Simulation summary

When ZrTaN2 (space group No. 123) is calculated with r2SCAN, the formation energy per atom is -1.44 eV atom⁻¹.

When Cd3Zn5S4Se4 (space group P3m1) is calculated with PET-OMAD-S (machine-learned potential), the formation energy per atom is -0.66 eV atom⁻¹.

When A15 Mo3Ge (space group No. 223) is calculated with r2SCAN, the formation energy per atom is -0.16 eV atom⁻¹. Experiment gives it a formation enthalpy of -21 kJ/mol.

We ran HSE06 on Li2SnSe3 (space group No. 44) and found that its formation energy per atom is -0.93 eV atom⁻¹.

When Ti4TaPt5 (space group P4/mmm) is calculated with r2SCAN, the formation energy per atom is -0.93 eV atom⁻¹.

When Bi4O5Cl2 (space group P21/c) is calculated with r2SCAN+rVV10, the formation energy per atom is -1.37 eV atom⁻¹.

We ran r2SCAN on magnesium cobaltite (space group No. 227) and found that its formation energy per atom is -1.84 eV atom⁻¹.

We ran HSE06 on La2Zr3Zn2 (space group R3m) (remark: doubtful: it includes the strain energy of another functional's geometry) and found that its formation energy per atom is -0.09 eV atom⁻¹.

We ran r2SCAN on MoO3 (space group Cmcm) and found that its formation energy per atom is -2.06 eV atom⁻¹. Experiment gives MoO3 (Pnma) a formation enthalpy of -745.3 kJ/mol (298 K, Kubaschewski thermochemical tables).

We ran revTPSS on ZrV2C (space group No. 63) (remark: doubtful: it includes the strain energy of another functional's geometry) and found that its formation energy per atom is -0.41 eV atom⁻¹.

We ran rVV10 on Y2ZnNi3 (space group R-3m) and found that its formation energy per atom is -0.40 eV atom⁻¹.

We ran OFR2 on LaOs2Cd2C (space group No. 123) and found that its formation energy per atom is 0.07 eV atom⁻¹.

We ran r2SCAN on Ta2Zn3Al14Ge (space group I4/mmm) and found that its formation energy per atom is -0.08 eV atom⁻¹.

We ran HSE06 on Zr2Te (space group P-3m1) and found that its formation energy per atom is -0.59 eV atom⁻¹.

We ran PBEsol on Zr4GeC2As (space group No. 187) and found that its formation energy per atom is -0.99 eV atom⁻¹.

When KLa2NbO6 (space group No. 146) is calculated with MACE-MPA-0 (machine-learned potential), the formation energy per atom is -3.08 eV atom⁻¹.

When α-tungsten monoboride is calculated with PBEsol, the formation energy per atom is -0.43 eV atom⁻¹. As measured, WB (I41/amd) has a formation enthalpy of -66.1 kJ/mol (tetragonal, 298 K).

We ran r2SCAN+U on Li2Mn3F8 (space group P-1) and found that its formation energy per atom is -3.00 eV atom⁻¹.

When C16H11NO2 (space group No. 2) is calculated with r2SCAN+rVV10, the formation energy per atom is -0.12 eV atom⁻¹.

When LiMn3Al2O6(OH)6 (space group No. 12) is calculated with r2SCAN+U+rVV10, the formation energy per atom is -1.98 eV atom⁻¹.

When NaLiCu2H4 (space group I-42m) is calculated with HSE06, the formation energy per atom is -0.10 eV atom⁻¹.

We ran HSE06 on zirconium monosilicide (space group No. 225) (remark: doubtful: it includes the strain energy of another functional's geometry) and found that its formation energy per atom is -0.78 eV atom⁻¹. Experiment gives ZrSi (phase not stated) a formation enthalpy of -35.4 kcal/mol, or -0.768 eV/atom (298 K).

We ran PBEsol on ZrZn5 (space group No. 65) and found that its formation energy per atom is -0.18 eV atom⁻¹.

We ran r2SCAN+U on SrFeRuO6 (space group No. 149) and found that its formation energy per atom is -1.68 eV atom⁻¹.